First-principles data

According to r²SCAN, MoZr$_{2}$ (C2/m) has a formation energy from the elements of 0.04 eV/atom. At the PET-MAD-S 1.6 (machine-learned potential) level, SnGe$_{2}$Se$_{2}$Te (Cmc2$_{1}$) shows a formation energy from the elements of -0.17 eV/atom. At the r2SCAN+rVV10 level, C$_{6}$H$_{20}$Cl$_{2}$N$_{4}$O$_{4}$S (C2/c) shows a formation energy from the elements of -0.36 eV/atom. According to r2SCAN+rVV10, NH$_{4}$H$_{2}$PO$_{2}$ (Cmme) has a formation energy from the elements of -0.86 eV/atom. As measured, it has a formation enthalpy of -180 kcal/mol (298 K). At the r²SCAN level, SnHf$_{3}$ (P6$_{3}$/mmc) shows a formation energy from the elements of -0.26 eV/atom. At the PBEsol level, AgAu (I4$_{1}$/amd) shows a formation energy from the elements of -0.06 eV/atom. As measured, Ag0.5Au0.5 (alloy, Fm-3m) has a formation enthalpy of -0.95 kcal/mol, or -0.0412 eV/atom (solid solution). At the r²SCAN level, EuRbCs$_{2}$F$_{6}$ (P2$_{1}$/c) shows a formation energy from the elements of -3.37 eV/atom. At the r²SCAN level, GaTi$_{3}$B$_{4}$ (Pmmm) shows a formation energy from the elements of -0.90 eV/atom. According to r2SCAN+rVV10, C$_{9}$H$_{15}$F$_{6}$N$_{3}$O$_{3}$PRe (P2$_{1}$) has a formation energy from the elements of -0.83 eV/atom. At the r2SCAN+rVV10 level, Sn$_{19}$Zn$_{4}$Sr$_{3}$Ba (R3) shows a formation energy from the elements of -0.25 eV/atom. According to r²SCAN, Al$_{4}$La$_{3}$Si$_{4}$ (Immm) has a formation energy from the elements of -0.55 eV/atom. According to r²SCAN, VFe$_{2}$Si (Fm$\bar{3}$m) has a formation energy from the elements of -0.36 eV/atom. According to mBEEF, PdMoTe$_{4}$ (P2$_{1}$/c) has a formation energy from the elements of -0.21 eV/atom. At the PBEsol level, Ir$_{2}$CoTa (I$\bar{4}$m2) shows a formation energy from the elements of -0.41 eV/atom. According to r²SCAN, PdRuV (Cmc2$_{1}$) has a formation energy from the elements of -0.21 eV/atom. At the revPBE level, C54-titanium disilicide shows a formation energy from the elements of -0.53 eV/atom. As measured, TiSi2 (Fddd) has a formation enthalpy of -170 kJ/mol (by high-temperature calorimetry). At the r²SCAN level, Ni$_{4}$CoTa (P6/mmm) shows a formation energy from the elements of -0.10 eV/atom. According to r2SCAN+U+rVV10, AgMnBr4 (C2/m) has a formation energy from the elements of -0.76 eV/atom. At the HSE06 level, ordered W$_{0.5}$Mo$_{0.5}$Te$_{0.5}$Se$_{1.5}$ (Pm) shows a formation energy from the elements of -0.57 eV/atom. At the r²SCAN level, L21 AlCu$_{2}$Sc shows a formation energy from the elements of -0.43 eV/atom. At the PET-OMat-S (machine-learned potential) level, GaPdCr$_{6}$ (Pm$\bar{3}$) shows a formation energy from the elements of 0.10 eV/atom. At the r²SCAN level, Ta3AsSe3 (P63/m) shows a formation energy from the elements of -0.81 eV/atom. According to HSE06, ordered NiGa$_{0.5}$Al$_{0.5}$ (P4/mmm) (remark: doubtful: it includes the strain energy of another functional's geometry) has a formation energy from the elements of -0.58 eV/atom. At the r²SCAN level, ReCaKH$_{9}$ (Pnma) shows a formation energy from the elements of -0.31 eV/atom.